In the gas phase, Nd has an electron affinity of 0.097 eV as a free atom.

Tables give the electron affinity of Eu as 0.12 eV.

For Gd, the electron affinity is 0.21 eV.

What is the electron affinity of Tb? It is 0.13 eV.